{"compound": "BaLaAuSeS2", "space_group": "Cmcm", "system": "F on S's site, in the growth that favours it most", "method": "r2SCAN+rVV10 with HSE06 band edges", "remark": "further charges may be stable", "formation energy E_f of the defect with charge +1 for a Fermi level at the top of the valence band [eV]": 0.83, "formation energy E_f of the defect with charge -1 for a Fermi level at the top of the valence band [eV]": 3.75}
{"compound": "Ba3Au2Ge2", "space_group": "Immm", "method": "r2SCAN meta-GGA", "cell volume per atom [Å³ per atom]": 31.8}
{"compound": "AcNa3O3", "space_group": "No. 221", "method": "r2SCAN meta-GGA", "Bader volume averaged over Na sites [Å³]": 11.2, "Bader volume averaged over Ac sites [Å³]": 22.2, "Bader volume averaged over O sites [Å³]": 22.4}
{"compound": "AuScTe2", "space_group": "No. 113", "method": "r2SCAN+rVV10", "cell volume per atom [Å³ per atom]": 25.6}
{"compound": "RhSnY2", "space_group": "No. 11", "method": "r2SCAN meta-GGA", "single-crystal elastic constant C46 [GPa]": 7.2}
{"compound": "BaNb3O6Ta", "space_group": "No. 139", "method": "SevenNet-l3i5 (machine-learned potential)", "bulk modulus B0 [GPa]": 172}
{"compound": "C2CoFeLi6O14P2", "space_group": "No. 6", "method": "r2SCAN+U", "distance to the convex hull [meV/atom]": 52, "crystal density [g/cm³]": 2.94}
{"compound": "MgSb2(103) surface", "space_group": "No. 71", "method": "r2SCAN+rVV10", "electron work function [eV]": 4.10}
{"compound": "Al2O3", "space_group": "No. 62", "method": "HSE06+BSE", "binding energy of the lowest Q = 0 exciton [eV]": 0.889, "optical gap (lowest bright exciton) [eV]": 4.646, "589 nm refractive index with excitonic contributions included": 1.685, "lab value": "Al2O3 (R-3c): exciton binding 0.13 eV (from a model of the critical points, by vacuum ultraviolet spectroscopy); Al2O3 (sapphire, R-3c): refractive index 1.761 (single crystal, at 775 nm)"}
{"compound": "(SiO2)0.93(B2O3)0.07 glass", "method": "r2SCAN with HSE06's shift", "remark": "a learned potential made the glass", "computed Eg (Tauc) [eV]": 8.220, "index of refraction at 633 nm": 1.461}
{"compound": "LiAgS4O14", "space_group": "P-1", "method": "HSE06 hybrid DFT", "computed Eg (direct) [eV]": 2.34, "computed band-gap energy (incl. SOC) [eV]": 2.33}
{"compound": "CoGaPt2", "space_group": "No. 139", "method": "r2SCAN meta-GGA", "logarithmic derivative of the magnetic moment with respect to volume": 0.53, "hydrostatic bulk modulus [GPa]": 212}
{"compound": "HfTa2Sb", "space_group": "Cmcm", "method": "r2SCAN+rVV10", "E_form [eV/atom]": -0.34}
{"compound": "Ti6CuGa", "space_group": "P4/mmm", "method": "r2SCAN meta-GGA", "maximum on-site magnetic moment [μ_B]": 0.79, "magnetization [T]": 0.01, "magnitude of the spin polarisation of the Fermi-level density of states [%]": 2, "energy advantage of parallel spin alignment over the best alternative arrangement [meV per magnetic atom]": -15}
{"compound": "MgAg2Sn", "space_group": "P4/mmm", "method": "HSE06 hybrid DFT", "remark": "doubtful: it includes the strain energy of another functional's geometry", "E_form [eV/atom]": -0.12}
{"compound": "NaI·2H2O", "space_group": "No. 2", "method": "r2SCAN+rVV10", "phonon contribution to the Helmholtz free energy (T = 50 K) [meV/atom]": 172, "phonon contribution to the Helmholtz free energy (T = 100 K) [meV/atom]": 169, "phonon contribution to the Helmholtz free energy (T = 200 K) [meV/atom]": 156, "phonon contribution to the Helmholtz free energy (T = 298 K) [meV/atom]": 137, "phonon contribution to the Helmholtz free energy (T = 600 K) [meV/atom]": 47, "phonon contribution to the Helmholtz free energy (T = 1000 K) [meV/atom]": -116}
{"compound": "Co2Pb5", "space_group": "No. 166", "method": "r2SCAN meta-GGA", "elastic constant C33 [GPa]": 108.0, "elastic constant C44 [GPa]": 38.55, "Poisson's ratio (Voigt–Reuss–Hill average)": 0.347, "longitudinal sound velocity vl (polycrystalline) [km s⁻¹]": 2.941, "polycrystalline transverse sound velocity [km s⁻¹]": 1.423, "elastic-constant Debye temperature TD [K]": 165.4}
{"compound": "Au4CaMg2", "space_group": "No. 139", "method": "PBEsol+SOC", "median phonon energy weighted by contribution to the resistivity at 77 K [meV]": 7.4}
{"compound": "C6H3F3", "space_group": "No. 15", "method": "rVV10", "effective mass of electrons [m_0]": 3.09}
{"compound": "trigonal SiO2(01-11) on cubic CdS(110)", "method": "r2SCAN+rVV10", "closest atomic contact across the interface [Å]": 2.03}
{"compound": "C4H12CuN2O4", "space_group": "No. 14", "system": "P = 1 GPa", "method": "PBEsol+DMFT", "max. long-lived d moment (PM state) [μ_B]": 0.803, "maximum short-time (τ = 0) d-shell moment [μ_B]": 0.909}
{"compound": "Al3GaSc2", "space_group": "No. 166", "method": "DFT (PBEsol)", "lowest zone-center optical phonon frequency (negative if imaginary) [1/cm]": 111.6}
{"compound": "ThOTe(001) grown on HfSiO4(110)", "method": "r2SCAN+rVV10 with HSE06 band edges", "valence band step from HfSiO4 to ThOTe [eV]": 3.92, "conduction band step from HfSiO4 to ThOTe [eV]": -2.83}
{"compound": "AgMgGaSe3", "space_group": "Cm", "system": "holes", "method": "HSE06+SOC", "S (600 K, doping 1e+18 cm⁻³) [μV K⁻¹]": 647, "S (600 K, doping 1e+19 cm⁻³) [μV K⁻¹]": 448, "S (600 K, doping 1e+20 cm⁻³) [μV K⁻¹]": 252, "S (600 K, doping 1e+21 cm⁻³) [μV K⁻¹]": 74}
{"compound": "BaO8P2Pd", "space_group": "No. 148", "system": "for T = 600 K", "method": "r2SCAN meta-GGA", "3rd-order/2nd-order force ratio in percent for thermal displacements with classical statistics": 20, "percent 4-phonon contribution to τ⁻¹ of heat-carrying phonons": 15, "Wigner coherence term as a percentage of total κL": 18}
{"compound": "O4STe", "space_group": "No. 46", "method": "r2SCAN meta-GGA", "5s orbital population per Te atom (occupied states)": 1.5, "band center ε_5s − E_VBM of occupied Te states [eV]": -8.95, "5p orbital population per Te atom (occupied states)": 1.8, "band center ε_5p − E_VBM of occupied Te states [eV]": -5.37, "3p orbital population per S atom (occupied states)": 2.1, "band center ε_3p − E_VBM of occupied S states [eV]": -5.35}
{"compound": "AgCu2TeO6", "space_group": "C2/c", "method": "r2SCAN+U", "tellurium electric field gradient (Vzz) [×10²¹ V/m²]": -4.15, "tellurium electric field gradient (EFG) asymmetry parameter": 0.24}
{"compound": "Ba3Au4In7", "space_group": "C2/m", "method": "r2SCAN meta-GGA", "Au–In nearest-neighbor distance [Å]": 2.81, "Ba–Au nearest-neighbor distance [Å]": 3.36}
{"compound": "MnO6Sr2Te(100) surface", "space_group": "No. 87", "system": "11.2 Å thick", "method": "r2SCAN+rVV10", "remark": "not the ground state", "total magnetic moment per atom [μB/atom]": 0.40}
{"compound": "BaCa2", "space_group": "No. 71", "method": "r2SCAN meta-GGA", "shear modulus G [GPa]": 6.8, "Young's modulus (Y) [GPa]": 17.4, "Poisson's ratio ν": 0.28, "crystal density [g/cm³]": 2.40, "hydrostatic bulk modulus [GPa]": 13.0, "universal anisotropy index A^U": 4.3}
{"compound": "CsErSe3Zn", "space_group": "No. 63", "method": "r2SCAN+rVV10", "remark": "4f levels left out", "distance to the convex hull [meV/atom]": 0.0, "crystal density [g/cm³]": 5.73, "lab value": "density 5.66 g/cm³ (orthorhombic, 153 K, calculated from lattice parameters)"}
{"compound": "Bi2MnFeO6", "space_group": "P1", "method": "HSE06 hybrid DFT", "cell volume per atom [Å³ per atom]": 12.7}